Simulation summary

We ran r2SCAN+rVV10 on monoclinic Tl2PaPu2S6 [C2/m] and found that its magnitude of the Pa spin magnetic moment with spin-orbit coupling is 0.72 μB and its magnitude of the Pu spin magnetic moment with spin-orbit coupling is 4.55 μB.
We ran r²SCAN on tetragonal Mg2RuPt9 [P4/mmm] and found that its orbital-resolved DOS at EF for Ru 4d (eV⁻¹ per Ru atom) is 1.03 and its orbital-resolved DOS at EF for Pt 5d (eV⁻¹ per Pt atom) is 0.75.
We ran r²SCAN on Sc2Pt6Al15 [Cmcm] and found that its Vzz(Sc) is 0.91 ×10²¹ V/m², its Sc quadrupolar asymmetry parameter ηQ is 0.16, its modulus of the scandium nuclear quadrupole coupling e²Qq/h is 4.87 MHz and its highest nuclear quadrupole resonance frequency of scandium is 1.04 MHz.
We ran r²SCAN on tetragonal Cs2CdF4 [I4/mmm] and found that its volume per atom is 21 Å^3/atom.
When rhombohedral ScHf4Zr3N8 [R-3m] is calculated with r²SCAN, the absorption cross section per particle volume (C_abs/V) for a small sphere immersed in water, 400 to 700 nm is 67 μm²/μm³ and the absorption cross section per particle volume (C_abs/V) for a small sphere immersed in water, 700 to 1350 nm is 0.81 μm²/μm³.
When Si–Y–O–N glass (28.8 at.% Si, 11.2 at.% Y, 31.2 at.% O and 28.8 at.% N) is calculated with r2SCAN+rVV10 (remark: a learned potential made the glass; this method failed its lab check; its conductivities tend to be low), the 100 K thermal conductivity by the Allen-Feldman (AF) method is 0.393 W/m·K, the 150 K thermal conductivity by the Allen-Feldman (AF) method is 0.573 W/m·K, the 200 K thermal conductivity by the Allen-Feldman (AF) method is 0.706 W/m·K, the 250 K thermal conductivity by the Allen-Feldman (AF) method is 0.805 W/m·K, the 400 K thermal conductivity by the Allen-Feldman (AF) method is 0.980 W/m·K and the 500 K thermal conductivity by the Allen-Feldman (AF) method is 1.04 W/m·K.
We ran r²SCAN on a (1 0 3)-oriented tetragonal Sr2IrO4 surface [I4/mmm] (half a layer of O termination above Sr) and found that its vacuum work function is 4.9 eV.
We ran r2SCAN+rVV10 on the Rh(110)/1L-GaSe contact and found that its unrelaxed work of separation W_sep is 1.235 J/m2, its out-of-plane spacing between the 2D layer and the electrode is 2.248 Å and its contact work function is 4.518 eV.
When monoclinic K2Pa2USe6 [C2/m] is calculated with r2SCAN+rVV10, the number of 3p electrons per potassium atom in filled states is 6.0, the occupied K 3p band centre relative to EF is -15.19 eV, the number of 6d electrons per protactinium atom in filled states is 2.4, the number of 5f electrons per protactinium atom in filled states is 1.9, the occupied Pa 5f band centre relative to EF is -1.05 eV and the number of 6d electrons per uranium atom in filled states is 2.0.
We ran r2SCAN+rVV10 on monoclinic CsCrP2Se5S2 [C2] and found that its Vzz(Cs) is 6.00 ×10²¹ V/m², its Cs quadrupolar asymmetry parameter ηQ is 0.92, its modulus of the cesium nuclear quadrupole coupling e²Qq/h is 0.498 MHz, its highest nuclear quadrupole resonance frequency of cesium is 0.097 MHz, its Vzz(Cr) is 0.183 ×10²¹ V/m² and its Cr quadrupolar asymmetry parameter ηQ is 0.17.
When Ni3Ir2Pt2 [R-3m] is calculated with r²SCAN, the ΔEf is 0.0 eV/atom.
When a (1 0 0)-oriented orthorhombic Sr2Si surface (Sr termination above Sr and 2 Si, from the bulk band edges) is calculated with HSE06, the surface ionisation energy is 2.3 eV.
When the Zn_i defect in monoclinic ZnWO4 [P2/c] is calculated with r2SCAN with HSE06 band edges (remark: further charges may be stable), the N_unpaired (q = +2) is 0.00, the N_unpaired (q = +1) is 1 and the N_unpaired (q = 0) is 0.00.
We ran r²SCAN on tetragonal PrRu2Ge2 [I4/mmm] and found that its Vzz(Ru) is 4.18 ×10²¹ V/m², its Ru quadrupolar asymmetry parameter ηQ is 0.00, its modulus of the ruthenium nuclear quadrupole coupling e²Qq/h is 46.5 MHz, its highest nuclear quadrupole resonance frequency of ruthenium is 14.0 MHz, its Vzz(Ge) is 8.30 ×10²¹ V/m² and its Ge quadrupolar asymmetry parameter ηQ is 0.00.
We ran r2SCAN+rVV10 on Fm-3m LiI(100) on P63/mmc Al5C3N(0001) and found that its work of interfacial separation is 0.30 J/m2, its shortest interfacial contact distance is 2.31 Å and its interface dipole Δ is 0.31 eV.
When the (311) surface of DyPtSb [F-43m] (ending in half a plane of Dy over Pt and, on the other side, ending in half a plane of Dy over Sb) is calculated with r²SCAN, the average surface energy of the two slab faces is 1.43 J/m2, the lowest empty surface level below the bottom of the conduction band is 0.38 eV and the mean tensile surface stress averaged over in-plane directions is 0.3 N/m.
When tetragonal La2MgCu4Si3 [P-4m2] is calculated with r²SCAN, the calculated E_gap is 0.0 eV.
When triclinic TaIrRhCo [P-1] is calculated with r²SCAN, the volume per atom is 14 Å^3/atom.
When YAuGa3 [I4mm] is calculated with r²SCAN, the unscreened Drude ħω_p is 4.25 eV, the lowest unscreened intraband plasma energy over electric-field directions is 2.64 eV, the lowest bulk plasmon energy is 13.82 eV, the LSPR quality factor −ε′/ε″ (λ = 633 nm) is 0.09, the solar absorptance of an opaque sample is 39 % and the luminous transmittance of a 10 nm thick film is 15 %.
When Nb6C5(11-1) on top of Te(10-10) is calculated with r2SCAN+rVV10 (remark: this method failed a lab check: work of separation), the work of interfacial separation is 2.39 J/m2.
We ran r2SCAN+rVV10 on CeBr2Cl [Cmcm] and found that its volume per atom is 29 Å^3/atom.
When cubic Co11Si5 [Pm-3m] is calculated with HISS, the N(E) within ~0.4 eV of EF is 0.239 states/eV per atom, the spin polarisation of the electronic states near the Fermi level is 13.22 % and the maximum atom-resolved spin moment is 1.901 μB.
We ran BEEF-vdW on C20F18N4 [P-1] and found that its volume per atom is 13 Å^3/atom.
When tetragonal LaPd6Al [P4/mmm] is calculated with r²SCAN, the unscreened Drude ħω_p is 3.22 eV, the lowest unscreened intraband plasma energy over electric-field directions is 3.12 eV, the lowest bulk plasmon energy is 10.00 eV, the solar absorptance of an opaque sample is 45 %, the luminous transmittance of a 10 nm thick film is 20 % and the energy width ΔE of the hyperbolic window is 0.00 eV.
Measurements on unstrained TiRh3 (Pm-3m) find a volume of 13.96 Å³/atom (diffraction). When L12 TiRh3 (+3% uniaxial strain along [001]) is calculated with rMS-RPBEl, the volume per atom is 14 Å^3/atom.
We ran HSE06 on SrAg5 [F-43m] and found that its ΔEf is -0.1 eV/atom.
We ran r²SCAN on cubic Ho2O3 and found that its Ho root mean square displacement (1D RMSD) at 0 K is 0.029 Å and its O root mean square displacement (1D RMSD) at 0 K is 0.053 Å.
We ran r²SCAN on O3-NaRhO2 [R-3m] and found that its bulk modulus B0 is 135 GPa.
When monoclinic C14H12BrNO [P21] is calculated with r2SCAN+rVV10, the Vzz(O) is 17.4 ×10²¹ V/m², the O quadrupolar asymmetry parameter ηQ is 0.67, the modulus of the oxygen nuclear quadrupole coupling e²Qq/h is 10.8 MHz, the highest nuclear quadrupole resonance frequency of oxygen is 3.01 MHz, the Vzz(N) is -7.83 ×10²¹ V/m² and the N quadrupolar asymmetry parameter ηQ is 0.13.
When Cd0.6Zn0.4Te (alloy, F-43m) is measured, the band gap is 1.84 eV (film, 4.5 K, exciton photoluminescence plus binding energy). When monoclinic ordered Cd0.6Zn0.4Te [Cm] is calculated with PBEsol, the calculated E_gap is 0.8 eV.
We ran r2SCAN+rVV10 on BaF2(110) on top of KCl(110), fit 2 and found that its work of interfacial separation is 0.569 J/m2, its shortest interfacial contact distance is 2.71 Å and its interface dipole Δ is -0.909 eV.
We ran PBEsol on Ba3La4O9 [R-3] and found that its lowest q = 0 optical phonon frequency ν_opt (minus sign if imaginary) is -189.2 cm⁻¹, its average ε∞ is 4.412, its n_avg (long-wavelength limit, mean over directions) is 2.101 and its ne − no is 0.025.